DFT results

Within r²SCAN, InGaAs2(110) with an Ag overlayer is found to have a specific interface energy γi of 0.744 J m-2.
monoclinic Sc3SiSe2 (C2/m, No. 12) (chemically ordered, Immm) was studied in PBEsol, where its calculated band gap equals 0.00 eV.
tetragonal Ti-Ta-Pt compound TiTaPt2 (P4/mmm, No. 123) was studied in r²SCAN, where its Ti local moment equals 0.62 μ_B.
Within r²SCAN, tetragonal La-Zn-Al compound LaZn2Al2(112) (I4/mmm, No. 139) is found to have a r2SCAN energy change on adsorption of CO2 without dissociation of -1.23 eV.
Within r²SCAN, K2Te (Fm-3m) is found to have a ρ of 2.50 g/cm³, an energy above the lowest-energy combination of other phases of -180 meV per atom and a cohesive energy (E_coh) of 2.55 eV per atom. In experiments on it, the density is 2.52 g/cm³ (fluorite, pycnometric) and the cohesive energy is 2.52 eV per atom (heats of formation).
Within r2SCAN+rVV10, orthorhombic CsAuSe (cesium gold selenide) (Cmcm, No. 63) is found to have an electron band mass of 0.39 m0.
N-type conduction in hexagonal MoS2 (molybdenum sulfide) (P6_3/mmc, No. 194) was studied in HSE06+SOC, where its thermopower at 300 K for a doping level of 1e+18 cm⁻³ equals -583 μV/K, its thermopower at 300 K for a doping level of 1e+19 cm⁻³ equals -384 μV/K, its thermopower at 300 K for a doping level of 1e+20 cm⁻³ equals -189 μV/K and its thermopower at 300 K for a doping level of 1e+21 cm⁻³ equals -59 μV/K.
Within RPBE, the (112) facet of tetragonal LaMg6Ge2 (lanthanum magnesium germanide) (P4/mmm, No. 123) is found to have an E_ads(Cl) from RPBE of -2.12 eV.
Scandium on the gallium site in rhombohedral LaGaO3 (1 of 6 replaced) was studied in r²SCAN, where its unit cell dimension a equals 5.579 Å, its c-axis lattice parameter equals 13.45 Å, its doped-site bond distance d_avg, averaged over the 6 nearest neighbours equals 2.063 Å and its relative change in mean atomic volume equals 2.135 %.
hexagonal V4ZnGaC2 (vanadium zinc gallium carbide) (P-6m2, No. 187) was studied in r²SCAN (remark: metallic, and in good metals electrons carry most of the heat), where its electronic part of the thermal conductivity at 300 K derived from the electrical resistivity via the W–F law equals 18 W/(m·K), its bulk-to-shear modulus ratio equals 1.46, its longitudinal wave velocity equals 7.34 km s⁻¹, its transverse sound velocity equals 4.39 km s⁻¹, its average sound velocity equals 4.86 km s⁻¹, its Debye temp. equals 635 K and its theoretical minimum κL equals 1.7 W/(m·K).
Within r2SCAN+rVV10, trigonal FrRb2At3 (P-3m1, No. 164) is found to have a hull distance of 23 meV per atom, a ρ of 5.10 g/cm³ and an E_form (SOC) of -1.400 eV per atom.
monoclinic Ag2CuCoO4 (silver copper cobalt oxide) (P2/m, No. 10) was studied in r²SCAN, where its heat of formation equals -0.75 eV per atom.
Within r²SCAN, melt-quenched amorphous cobalt-zirconium-boron (65 at.% Co, 20 at.% Zr and 15 at.% B) (remark: a learned potential made the glass) is found to have a mass density of 7.92 g/cm³.
orthorhombic Zr-Co-Bi compound Zr15Co13Bi15 (Imm2, No. 44) was studied in r²SCAN, where its heat of formation equals -0.39 eV per atom.
Within r²SCAN, orthorhombic Sr-Ag-Ga compound Sr6Ag5Ga (Immm, No. 71) is found to have an imaginary part of the interband dielectric function at 3 eV of 6.2 and an imaginary part of the interband dielectric function at 5 eV of 4.2.
Within r²SCAN, orthorhombic KCuPdO2 (potassium copper palladium oxide) (Imma, No. 74) is found to have a Bader partial charge averaged over K sites of 0.82 e, a Bader partial charge averaged over Cu sites of 0.53 e, a Bader partial charge averaged over Pd sites of 0.73 e and a Bader partial charge averaged over O sites of -1.04 e.
hexagonal MgNbB4 (magnesium niobium boride) (P6/mmm, No. 191) was studied in r²SCAN, where its calculated band gap equals 0.00 eV.
Within r²SCAN, Sr2As6O11 (P1) is found to have a heat of formation of -1.78 eV per atom.
Within DD-RSH-CAM, the oxygen vacancy in monoclinic Ca9CdO10 (calcium cadmium oxide) (C2/m, No. 12) (crystallographic position 8j, x/a = 0.25, y/b = 0.1, z/c = 0.25) (remark: further charges may be stable) is found to have a (2+/+) thermodynamic transition level above the valence band edge of 3.15 eV, a (2+/+) thermodynamic transition level below the conduction band edge of 3.36 eV, a (+/0) thermodynamic transition level above the valence band edge of 3.96 eV and a (+/0) thermodynamic transition level below the conduction band edge of 2.54 eV.
orthorhombic Fe-Co-Ni compound FeCo5Ni12 (Cmmm, No. 65) was studied in r²SCAN, where its electron occupation of the 3d subshell per iron atom equals 6.6, its band center ε_3d − EF of occupied Fe states equals -3.42 eV, its electron occupation of the 3d subshell per cobalt atom equals 7.7, its band center ε_3d − EF of occupied Co states equals -2.96 eV, its electron occupation of the 3d subshell per nickel atom equals 8.8 and its band center ε_3d − EF of occupied Ni states equals -2.34 eV.
Within r2SCAN+rVV10, the YPt2(110)/Pd5B2(100) interface is found to have a work of interfacial separation of 3.16 J m-2 and a shortest nearest-neighbour distance across the interface of 2.62 Å.
Within r2SCAN+rVV10, the t-ZrO2(001)/MgPdF6(01-12) interface is found to have a work of interfacial separation of 1.11 J m-2, a shortest nearest-neighbour distance across the interface of 2.03 Å and an interfacial dipole of -0.404 eV.
Within rev-vdW-DF2, hexagonal NbSe2 (niobium selenide) (P6_3/mmc, No. 194) (biaxially strained by -3% in the (0001) plane) is found to have a calculated band gap of 0.00 eV. Experiment gives unstrained NbSe2 (P-6m2) a band gap of 0 eV (a metal, no gap).
Within r2SCAN+SOC, cubic Rb2TlRhCl6 (rubidium thallium rhodium chloride) (Fm-3m, No. 225) is found to have a r2SCAN+SOC band gap of 1.70 eV.
trigonal C8H5F3N2 (P3_2, No. 145) was studied in r2SCAN+rVV10, where its cell volume per atom equals 10.2 Å3/atom.
Within PBEsol, monoclinic Ce3YRh4P4 (cerium yttrium rhodium phosphide) (C2, No. 5) is found to have a cell volume per atom of 18.5 Å3/atom.
The (10-10) facet of hexagonal Ce3AlTiS7 (cerium aluminum titanium sulfide) (P6_3, No. 173) (outermost layer S, subsurface S and Ce, from the bulk band edges) was studied in r²SCAN, where its E_vac − E_CBM equals 4.09 eV.
Within r2SCAN+rVV10, Pnma YScO3(100) on monolayer WS2 (remark: an idealized interface; this method failed its lab check) is found to have a clamped-ion inverse interface capacitance of 6.3 m²/F and a clamped-ion equivalent oxide thickness change ΔEOT of 2.2 Å.
Mg2ZnO3 (I4/mmm) (-2.4% uniaxial strain along [110]) was studied in G0W0+BSE, where its n(589 nm) with excitonic effects equals 1.857.
Within r2SCAN on a learned potential's paths, calcium diffusion via vacancies in orthorhombic CaPtGe2 (calcium platinum germanide) (Immm, No. 71) (path: the easiest that leads in all three directions) is found to have an Em (3D) of 3.69 eV.
Within r²SCAN, hexagonal Sc3Ir3Ge2Si (P-62m, No. 189) is found to have an average interband contribution to Im(ε) in the 800–2500 nm range of 16.
rhombohedral CaCdAsCl (R-3m, No. 166) (cell parameters taken from CaZnAsCl) was studied in HSE06+D3(BJ), where its calculated band gap equals 2.23 eV.